formula & space group & system & theory & average volume per atom [Å3/atom] & experiment \\
\hline
Y₆Ir₃CoNi₂Zn₃ & Imm2 & -1.5% axial strain in the [001] direction & r2SCAN meta-GGA & 19 & - \\
RbCuCoCl₄ & P2₁/m & - & r2SCAN+U+rVV10 & 25 & - \\
SrTa2O6 & P-31m & - & r2SCANh & 14 & SrTa2O6 (Pnma): volume 13.12 Å³/atom (diffraction) \\
LiSrNb₂O₆F & I4̄m2 & - & r2SCAN meta-GGA & 14 & - \\
Na₃Ce₂CrS₆ & C2/m & - & r2SCAN meta-GGA & 23 & - \\
Na₃InP₂O₈ & C2/m & - & r2SCAN meta-GGA & 12 & Na3InP2O8 (P21/m): volume 11.85 Å³/atom (diffraction) \\
CsRb3Ag2P2 & Pm & - & r2SCAN+rVV10 & 31 & - \\
Zr3Pd2Si3 & Cmcm & - & DFT (PBEsol) & 17 & - \\
Sr₆S₅Se & C2/m & (001) biaxial strain, ε = +2.25% & HSE06 hybrid DFT & 29 & - \\
sinoite (Si₂N₂O) & - & (100) biaxial strain, ε = -1.6% & r2SCAN meta-GGA & 12 & unstrained Si2N2O (Cmc21): volume 11.70 Å³/atom (diffraction) \\
SrCuSF & P4/nmm & - & DFT (PBEsol) & 16 & volume 16.94 Å³/atom (diffraction) \\
LiAlSe₂ & Pna2₁ & - & r2SCAN meta-GGA & 23 & - \\
Mg2Al2MnS6 & C2/m & - & DFT (PBEsol) & 18 & - \\
YGe & F4̄3m & - & PET-OMAD-S (machine-learned potential) & 33 & - \\
Ni₂Pd₂Pt₅ & C2/m & - & r2SCAN meta-GGA & 14 & - \\
CaPdCoP₂ & F222 & - & r2SCAN+rVV10 & 15 & - \\
Fr₃Rb₅H₈ & R3̄m & - & r2SCAN+rVV10 & 29 & - \\
Hf₅Ni₃ & P4/mmm & - & DFT (PBEsol) & 17 & - \\
BaPt₄Ga₄ & P4₂/nmc & - & r2SCAN meta-GGA & 19 & - \\
ThB2O5 & C2/c & - & r2SCAN meta-GGA & 13 & volume 12.59 Å³/atom (diffraction) \\
ordered RbBr₀.₇₅I₀.₂₅ & Cmmm & - & PET-OMAD-S (machine-learned potential) & 42 & - \\
Rh₃Tl₄ & R3̄m & - & PET-OMat-S (machine-learned potential) & 21 & - \\
ordered HgTe₀.₂₅S₀.₇₅ & Pmn2₁ & - & r2SCANh & 28 & - \\
MoNi & P4/nmm & - & PET-OMat-S (machine-learned potential) & 13 & - \\